Calculations on Ca₂NiNb₂O₈ in C2/c with HSE06 yield a calculated minimum direct band gap of 4.74 eV.
With HSE06, we obtain for Y₃Sb₅O₁₂ in I4̄3m a calculated minimum direct band gap of 4.26 eV, a calculated band gap including spin-orbit coupling of 4.23 eV and a calculated smallest direct gap including spin–orbit coupling (SOC) of 4.25 eV.
With HSE06, we obtain for AcFeTcO₆ in P312 a calculated minimum direct band gap of 1.40 eV.
With QSGW, we obtain for orthorhombic I (cell and ions relaxed in r2SCAN+rVV10) a calculated minimum direct band gap of 2.74 eV. Measurements on it find a band gap of 1.3 eV.
Calculations on MnGa₂AlS₆ in C2/c with HSE06 yield a calculated minimum direct band gap of 1.00 eV.
Calculations on BaY2F8 in C2/m with r2SCAN yield a calculated minimum direct band gap of 8.08 eV.
Calculations on KFeCl4 in Pnna with HSE06 yield a calculated minimum direct band gap of 3.77 eV.
Calculations on CuPSe4 in C2/c with HSE06 yield a calculated minimum direct band gap of 1.35 eV and a calculated band gap including spin-orbit coupling of 1.26 eV.
Calculations on Dy2S3 in Pnma with r2SCAN+D3 (remark: 4f levels left out) yield a calculated minimum direct band gap of 1.03 eV. As measured, it has a band gap of 1.77 eV (orthorhombic).
Calculations on ZrTeS₄ in C2/m with HSE06 yield a calculated minimum direct band gap of 1.41 eV, a calculated band gap including spin-orbit coupling of 1.29 eV and a calculated smallest direct gap including spin–orbit coupling (SOC) of 1.29 eV.
With r2SCAN, we obtain for CuCrTiS₄ in P2 a calculated minimum direct band gap of 0.49 eV.
Calculations on Rb₂CuAsO₄ in P2₁/m with HSE06 yield a calculated minimum direct band gap of 3.51 eV and a calculated band gap including spin-orbit coupling of 3.51 eV.
Calculations on Li₂MgZrO₄ in I4̄m2 with HSE06 yield a calculated minimum direct band gap of 4.99 eV, a density of 4.06 g/cc and an energy above the lowest-energy combination of other phases of 22 meV per atom.
With r2SCAN+rVV10, we obtain for CuGaP₂Cl₄ in Ccce a calculated minimum direct band gap of 3.19 eV.
With HSE06, we obtain for BaPtNpO₆ in P312 a calculated minimum direct band gap of 2.98 eV.
Calculations on HfZrO₄ in P2₁/c with HSE06 yield a calculated minimum direct band gap of 5.37 eV, a calculated band gap including spin-orbit coupling of 5.36 eV and a calculated smallest direct gap including spin–orbit coupling (SOC) of 5.36 eV.
Calculations on MgHg₂CdSe₄ in I4̄2m with HSE06 yield a calculated minimum direct band gap of 1.13 eV, a calculated band gap including spin-orbit coupling of 1.01 eV and a calculated smallest direct gap including spin–orbit coupling (SOC) of 1.01 eV.
Calculations on Li₂YScPd₂Sn₂ in P4̄m2 with HSE06 yield a calculated minimum direct band gap of 0.63 eV, a calculated band gap including spin-orbit coupling of 0.38 eV and a calculated smallest direct gap including spin–orbit coupling (SOC) of 0.61 eV.
With r2SCAN+rVV10, we obtain for C₈H₃₂Mg₂N₂O₂₄ in P1̄ a calculated minimum direct band gap of 3.13 eV.
With GW (G0W0 from r2SCAN), we obtain for CF-type CaAl₂O₄ a calculated minimum direct band gap of 8.36 eV, a quasiparticle renormalization factor Z at the VBM of 0.81 and a QP weight at the CBM of 0.85.
Calculations on K2Ca(CO3)2 in R-3m with HSEsol yield a calculated minimum direct band gap of 6.22 eV.
With HSE06, we obtain for In₆WO₁₂ in R3̄ a calculated minimum direct band gap of 3.72 eV and a calculated band gap including spin-orbit coupling of 3.70 eV.
With r2SCAN+U, we obtain for NaGdCu₆O₈ in Pm3̄ a calculated minimum direct band gap of 1.21 eV.
With HSE06, we obtain for Bi4MgO8 in P-1 a calculated minimum direct band gap of 1.86 eV, a calculated band gap including spin-orbit coupling of 1.68 eV and a calculated smallest direct gap including spin–orbit coupling (SOC) of 1.83 eV.
With HSE06, we obtain for Ba₃P₂S₈ in P2₁/c a calculated minimum direct band gap of 3.22 eV.
Calculations on Ga₂SnTe in I4̄2d with HSE06 yield a calculated minimum direct band gap of 0.57 eV, a calculated band gap including spin-orbit coupling of 0.37 eV, a density of 5.33 g/cc and an energy above the lowest-energy combination of other phases of 33 meV per atom.
Calculations on Na2CaMg(PO4)2 in P21/c with HSE06 yield a calculated minimum direct band gap of 7.18 eV and a calculated band gap including spin-orbit coupling of 7.18 eV.
Calculations on YO(OH) in P2₁/m with HSE06 yield a calculated minimum direct band gap of 5.84 eV and a calculated band gap including spin-orbit coupling of 5.78 eV.
With r2SCAN+rVV10, we obtain for C₁₄H₁₀Cl₂N₂ in P2₁/c a calculated minimum direct band gap of 2.45 eV.
Calculations on La₃CF₅ in C2/c with HSE06 yield a calculated minimum direct band gap of 3.14 eV and a calculated band gap including spin-orbit coupling of 3.14 eV.
With HSE06, we obtain for NaHg₁₁Zn₅RuO₁₈ in P1 a calculated minimum direct band gap of 1.87 eV.
Calculations on RbSrAlF₆ in Imma with HSE06 yield a calculated minimum direct band gap of 8.92 eV and a calculated band gap including spin-orbit coupling of 8.91 eV.